First-principles data

[r2SCAN] Ag (space group Fm-3m), -3% biaxial strain in the (001) plane: phonon-limited resistivity at 300 K = 2 μΩ cm; vs observed: unstrained Ag (Fm-3m): resistivity 1.61 μΩ cm (298 K, high purity)
[r2SCAN] Sn2Pt2Ce (space group P4/nmm, #129): density = 11.33 g/cm³, energy above competing phases = 23 meV/atom, cohesive energy = 5.28 eV/atom, states at Fermi level = 0.57 per eV per atom
[r2SCAN] Al2O3: α-Al2O3 with 1 Cl and 1 N added, and 3 O removed, structure 4f1c10: energy from the start = -0.08 eV
[PBEsol] AlNi (space group R-3m): volume = 12 Å³ per atom; vs observed: AlNi (Pm-3m): volume 11.96 Å³/atom (diffraction)